We ran r2SCAN meta-GGA on orthorhombic Au₃Y₂Si in Pmm2, #25 and found that its width of the hyperbolic region is 0.00 eV and its interband ε2 averaged over 800–2500 nm is 25.
We ran r2SCAN meta-GGA on tetragonal In₄ZnPd₅ in P4/mmm, #123 and found that its D(EF) is 0.33 per eV per atom.
We ran DFT (PBEsol) on SrSnO3 in R-3 and found that its lowest optical phonon frequency at Γ (imaginary shown as negative) is 130.3 1/cm, its isotropic average of the lattice thermal conductivity tensor at 300 K is 6.399 W/mK, its κL (⊥ c, 300 K) is 6.883 W/mK, its c-axis lattice thermal conductivity at 300 K is 5.432 W/mK and its average lattice thermal conductivity of the isotopically pure crystal at 300 K is 6.431 W/mK. In experiments on SrSnO3 (Pnma), the thermal conductivity is 4.5 W/(m K) (polycrystal, 295 K).
When cubic In₂Sc₆N in Fm3̄m, #225 is calculated with r2SCAN meta-GGA, the bulk modulus is 81 GPa.